Computed values

1. PbTiO₃ [#99], ε_biax = +2% in the (001) plane: GGA-PBEsol cell volume per atom 12.5 Å³ per atom; vs experiment: unstrained PbTiO3 (P4mm): volume 12.62 Å³/atom (298 K, diffraction)
2. BN [#187], biaxially strained by -3% in the (0001) plane, cell otherwise fixed: GW (G0W0@PBE) theoretical E_g 6.20 eV; vs experiment: unstrained BN (P-6m2): optical gap 6.04 eV (deep-UV cryogenic micro-photoluminescence of the exciton)
3. Cl|Si4|NC at +2% strain with 24.5×10¹² holes per cm²: Quantum ESPRESSO (PBE, charged gate) bandgap Stark shift -27 meV
4. BaCd [Pm-3m]: GGA-PBEsol elastic constant C44 20.25 GPa, Poisson's ratio (Hill) 0.230, longitudinal sound velocity v_l (polycrystalline) 2.802 km/s, S-wave velocity of the polycrystalline material 1.659 km/s, elastic Debye temperature θ_D 166.2 K
5. BaGaSiH [#156]: GGA-PBEsol elastic constant C33 66.15 GPa, elastic constant C44 45.64 GPa, Poisson's ratio (Hill) 0.185, longitudinal sound velocity v_l (polycrystalline) 4.708 km/s, S-wave velocity of the polycrystalline material 2.927 km/s, elastic Debye temperature θ_D 354.5 K
6. Li₃As [#194]: GW (G0W0@PBE) theoretical lowest direct band-gap energy E_dir 2.687 eV
7. NaLiBa₂H₆ [#187]: r²SCAN net magnetization 0.00 μB/atom
8. K₂AuSb [#63]: r²SCAN+rVV10 lowest zone-centre optical mode frequency 36 1/cm, ω_max(Γ) with LO–TO splitting 191 1/cm, mean wavenumber of the polar vibrational modes 64 1/cm